Computed values

DFT (PBEsol) gives pyrite-type RuS2 [Pa-3] (at 6 GPa) a lowest optical-branch frequency at the BZ center (negative for an imaginary mode) of 185.1 cm⁻¹, a mean linear thermal expansivity at 300 K of 4.984 ppm/K, an average Grüneisen parameter at 300 K of 1.417, an isobaric heat capacity at 300 K of 61.05 J/(mol K) and an entropy at 298.15 K of 53.25 J/(mol K). Measurements on RuS2 (Pa-3) at ambient pressure find a heat capacity of 60.81 J/(mol K) (powder, 298.15 K, adiabatic calorimetry) and a standard entropy of 56.04 J/(mol K) (powder, 298.15 K, adiabatic calorimetry).
PBEsol+DMFT predicts that Ti4N2PAs [No. 187] has an electronic specific-heat coefficient γ of 5.888 mJ/(mol K²).
DFT (r2SCAN) predicts that YCo2RhSi2 [No. 74] has an E_hull of 19 meV atom⁻¹, an E_coh of 5.52 eV atom⁻¹, a density of states at the Fermi level of 0.20 per eV per atom, an unrenormalised electronic heat capacity coefficient of 2.76 mJ/(mol K²) and a calculated density of 7.19 g cm⁻³.
r2SCAN+U predicts that melilite-type Sr2MnSi2O7 has an isochoric molar heat capacity at 50 K of 46 J/(mol K), an isochoric molar heat capacity at 100 K of 104 J/(mol K), an isochoric molar heat capacity at 200 K of 174 J/(mol K), an isochoric molar heat capacity at 298 K of 214 J/(mol K), an isochoric molar heat capacity at 600 K of 268 J/(mol K) and an isochoric molar heat capacity at 1000 K of 287 J/(mol K).
r2SCAN+U gives Rb2CeNb2O7 [No. 63] an E_hull of 0.0 meV atom⁻¹, a density of states at the Fermi level of 0.12 per eV per atom, an unrenormalised electronic heat capacity coefficient of 3.4 mJ/(mol K²) and a calculated density of 5.58 g cm⁻³.
r2SCAN, quasi-harmonic to first order, at constant pressure, with the electrons' part, if any gives Cu3Ag [No. 129] a CP (r²SCAN, T = 300 K) of 99.2 J/(mol K).
r2SCAN+rVV10 predicts that PbCl2-type barium chlorobromide (BaBrCl) has an isochoric molar heat capacity at 50 K of 38.7 J/(mol K), an isochoric molar heat capacity at 100 K of 61.5 J/(mol K), an isochoric molar heat capacity at 200 K of 71.1 J/(mol K), an isochoric molar heat capacity at 298 K of 73.2 J/(mol K), an isochoric molar heat capacity at 600 K of 74.4 J/(mol K) and an isochoric molar heat capacity at 1000 K of 74.7 J/(mol K).
DFT (r2SCAN) predicts that La2Cu4ZnGa3 [No. 115] has an E_hull of 25 meV atom⁻¹, an E_coh of 3.77 eV atom⁻¹, a density of states at the Fermi level of 0.69 per eV per atom, an unrenormalised electronic heat capacity coefficient of 16.2 mJ/(mol K²) and a calculated density of 7.33 g cm⁻³.
r2SCAN+U gives SrMn2F6 [No. 12] a 50 K vibrational entropy of 27.0 J/(mol K), a 100 K vibrational entropy of 81.0 J/(mol K), a 200 K vibrational entropy of 181.8 J/(mol K), a 298 K vibrational entropy of 256.5 J/(mol K), a 600 K vibrational entropy of 404.1 J/(mol K) and a 1000 K vibrational entropy of 516.6 J/(mol K).
DFT (r2SCAN) gives Y2PdS [No. 63] an E_hull of 0.0 meV atom⁻¹, an E_coh of 5.42 eV atom⁻¹, a density of states at the Fermi level of 0.48 per eV per atom, an unrenormalised electronic heat capacity coefficient of 4.56 mJ/(mol K²) and a calculated density of 5.97 g cm⁻³.
DFT (r2SCAN) predicts that Mg4AgIn3 [P4/mmm] has an E_hull of 12 meV atom⁻¹, an E_coh of 2.26 eV atom⁻¹, a density of states at the Fermi level of 0.37 per eV per atom, an unrenormalised electronic heat capacity coefficient of 6.96 mJ/(mol K²) and a calculated density of 5.28 g cm⁻³.
DFT (r2SCAN) predicts that Zr4RhGe [No. 97] has an E_hull of 36 meV atom⁻¹, an E_coh of 6.01 eV atom⁻¹, a density of states at the Fermi level of 0.81 per eV per atom, an unrenormalised electronic heat capacity coefficient of 11.46 mJ/(mol K²) and a calculated density of 7.55 g cm⁻³.
PBEsol+DMFT predicts that Co4Pt5Ni [No. 123] has an electronic specific-heat coefficient γ of 195.3 mJ/(mol K²).
PBEsol+DMFT gives Nb2Zr2Se7Te [No. 6] an electronic specific-heat coefficient γ of 15.47 mJ/(mol K²).
DFT (r2SCAN) gives Sc3Pt [No. 63] an E_hull of 52 meV atom⁻¹, an E_coh of 5.17 eV atom⁻¹, a density of states at the Fermi level of 0.90 per eV per atom, an unrenormalised electronic heat capacity coefficient of 8.44 mJ/(mol K²), a calculated density of 6.28 g cm⁻³ and a ΔHf (incl. SOC) of -0.732 eV atom⁻¹.
PBEsol+DMFT predicts that the (11-20) surface of Ni2Cu2Al3 [No. 160] (thickness t = 5.4 Å) (remark: doubtful: the k-mesh, or the interpolation on it, may be too coarse) has an electronic specific-heat coefficient γ of 9.555 mJ/(mol K²).